Simulation summary

BaPd$_3$Bi$_2$ (C2/m) was studied in DFT-r2SCAN, where its volume equals 24 Å³/atom. In$_4$BiP$_3$ (P$\bar{4}$3m) was studied in DFT-r2SCAN, where its volume equals 29 Å³/atom. Within DFT-r2SCAN, monoclinic Li$_2$ZrO$_3$ (C2/c) is found to have a volume of 10 Å³/atom. Within BEEF-vdW, In$_4$NAs$_2$Bi (P3m1) is found to have a volume of 29 Å³/atom. MgCu2SiS2Se2 (C2) was studied in PET-OMAD-S (machine-learned potential), where its volume equals 20 Å³/atom. Zn$_3$SSe$_2$ (P31m) was studied in PET-MAD-S 1.6 (machine-learned potential), where its volume equals 22 Å³/atom. Within r2SCAN+rVV10, ZnIn$_2$Bi (P4/mmm) is found to have a volume of 24 Å³/atom. Within DFT-r2SCAN, KBaGa (Cmcm) is found to have a volume of 51 Å³/atom. Within r2SCAN+rVV10, SiTe$_2$ (I$\bar{4}$2d) is found to have a volume of 33 Å³/atom. KAuI$_2$Br$_2$ (P2$_1$/c) was studied in r2SCAN+rVV10, where its volume equals 35 Å³/atom. Within DFT-PBEsol, Ru6CoNi3 (P4mm) (-1.2% biaxial strain in the (001) plane) is found to have a volume of 12 Å³/atom. Within DFT-r2SCAN, a statistically disordered mixed crystal of Fe$_{0.5}$Nb$_{1.5}$O$_5$ (C2/c) is found to have a volume of 11 Å³/atom. Within DFT-r2SCAN, ZrTa2B4 (Immm) is found to have a volume of 11 Å³/atom. Within DFT-r2SCAN, Ir$_8$Cu (I4/mmm) is found to have a volume of 14 Å³/atom. CrN (I4/mmm) was studied in DFT-PBEsol, where its volume equals 8 Å³/atom. In experiments on CrN (Fm-3m), the volume is 8.92 Å³/atom (diffraction). CdIn2SnAs4 (I-42m) was studied in DFT-PBEsol, where its volume equals 28 Å³/atom. Within DFT-r2SCAN, Mn3MoN4 (P3m1) is found to have a volume of 10 Å³/atom. AgAlTe2 (I-42d) (-0.8% uniaxial strain along [110]) was studied in DFT-PBEsol, where its volume equals 30 Å³/atom. As measured, unstrained AgAlTe2 (I-42d) has a volume of 29.31 Å³/atom (diffraction). Within DFT-r2SCAN, BaMgAg$_2$Al (I$\bar{4}$m2) is found to have a volume of 25 Å³/atom. Within TPSSh, MgHgZnSSe$_2$ (Cc) is found to have a volume of 25 Å³/atom. TlPaSe$_3$ (R$\bar{3}$) was studied in r2SCAN+rVV10, where its volume equals 32 Å³/atom. BaSn$_2$TeSe$_2$ (P$\bar{3}$m1) was studied in r2SCAN+rVV10, where its volume equals 32 Å³/atom. chalcopyrite CdSnAs$_2$ (I$\bar{4}$2d) (biaxially strained by +0.75% in the (110) plane) was studied in DFT-PBEsol, where its volume equals 28 Å³/atom. Within SevenNet-l3i5 (machine-learned potential), Ni3C (Pnma) is found to have a volume of 9 Å³/atom. Within HSE12, Pt$_2$PdAu$_3$ (P$\bar{3}$m1) is found to have a volume of 16 Å³/atom. Within DFT-r2SCAN, Sc$_2$Ru$_3$Si (P6$_3$/mmc) is found to have a volume of 16 Å³/atom. Cu3Au-type SnNi$_3$ was studied in DFT-PBEsol, where its volume equals 12 Å³/atom. Experiment gives SnNi3 (Pm-3m) a volume of 13.03 Å³/atom (diffraction). Zr$_4$RuCu (Cmmm) was studied in DFT-r2SCAN, where its volume equals 19 Å³/atom. Cu$_2$MgO$_4$ (R3m) was studied in DFT-r2SCAN, where its volume equals 10 Å³/atom. ZrTiSnS$_6$ (R3) (biaxially strained by +1% in the (0001) plane) was studied in r2SCAN+D3(BJ), where its volume equals 22 Å³/atom. Ag$_3$Pt$_2$Cu$_3$ (C2/m) was studied in DFT-r2SCAN, where its volume equals 15 Å³/atom. Within PET-OMAD-S (machine-learned potential), Al5N2As2Sb (R3m) is found to have a volume of 18 Å³/atom.